Simulation summary

Calculations on the bismuth zirconium fluoride BiZr$_{3}$F$_{15}$ (P$\bar{1}$, triclinic) with HSE06 hybrid DFT yield a calculated least direct gap of 7.00 eV, a calculated band gap with spin-orbit coupling of 6.39 eV and a calculated least direct gap with spin-orbit coupling of 6.45 eV.

With r2SCAN meta-GGA, we obtain for the magnesium nickel oxide Mg$_{4}$NiO$_{5}$ (Fdd2, orthorhombic) a calculated least direct gap of 2.10 eV.

Calculations on C$_{4}$H$_{5}$BrN$_{2}$S (Pca2$_{1}$, orthorhombic) with HSE06 hybrid DFT yield a calculated least direct gap of 3.19 eV and a calculated band gap with spin-orbit coupling of 3.08 eV.

Calculations on CuSbF5 (C2/c) with HSE06 hybrid DFT yield a calculated least direct gap of 4.61 eV and a calculated band gap with spin-orbit coupling of 4.50 eV.

With r2SCANh, we obtain for CdAsP (I2$_{1}$2$_{1}$2$_{1}$, orthorhombic) a calculated least direct gap of 1.87 eV, a density of 5.09 g/cm³ and an energy above competing phases of 31 meV/atom.

Calculations on C12H13N5O2 (P-1) with r2SCAN+rVV10 yield a calculated least direct gap of 1.87 eV.

Calculations on spinel Tm$_{2}$MgSe$_{4}$ with HSE06 hybrid DFT (remark: 4f levels left out) yield a calculated least direct gap of 2.23 eV.

Calculations on Ba$_{2}$Sn(OH)$_{8}$ (P2$_{1}$/c, monoclinic) with HSE06 hybrid DFT yield a calculated least direct gap of 5.64 eV, a calculated band gap with spin-orbit coupling of 5.64 eV and a calculated least direct gap with spin-orbit coupling of 5.64 eV.

Calculations on Bi2Pt2O7 (Fd-3m) with HSE06 hybrid DFT yield a calculated least direct gap of 2.28 eV, a density of 10.95 g/cm³ and an energy above competing phases of -15 meV/atom.

Calculations on Sr2Cu2NpS5 (C2/m) with r2SCAN meta-GGA yield a calculated least direct gap of 0.94 eV and a calculated band gap with spin-orbit coupling of 0.67 eV.

With HSE06 hybrid DFT, we obtain for La$_{2}$SiO$_{5}$ (Cmc2$_{1}$, orthorhombic) a calculated least direct gap of 5.38 eV.

With r2SCAN+U, we obtain for CoTeO$_{4}$ (P2$_{1}$/c, monoclinic) a calculated least direct gap of 1.25 eV and a calculated band gap with spin-orbit coupling of 1.25 eV. Measurements on it find a band gap of 2.42 eV (dirutile-type monoclinic, optical absorption spectroscopy).

Calculations on the thallium indium oxide TlInO$_{3}$ (R$\bar{3}$, rhombohedral) with HSE06 hybrid DFT yield a calculated least direct gap of 1.23 eV, a calculated band gap with spin-orbit coupling of 1.21 eV and a calculated least direct gap with spin-orbit coupling of 1.21 eV.

Calculations on the calcium silver selenide CaAg$_{2}$Se$_{2}$ (P$\bar{3}$m1, trigonal) with HSE06 hybrid DFT yield a calculated least direct gap of 1.49 eV and a calculated band gap with spin-orbit coupling of 1.40 eV.

Calculations on the barium tantalum oxide BaTa$_{6}$O$_{16}$ (Amm2, orthorhombic) with GW (G0W0@r2SCAN) yield a calculated least direct gap of 4.72 eV, a quasiparticle weight at valence top of 0.75, a quasiparticle weight at conduction bottom of 0.81, a calculated band gap with spin-orbit coupling of 3.97 eV and a calculated least direct gap with spin-orbit coupling of 4.69 eV.

Calculations on ZrO(SO$_{4}$) (Pnma, orthorhombic) with HSE06 hybrid DFT yield a calculated least direct gap of 5.38 eV and a calculated band gap with spin-orbit coupling of 5.38 eV.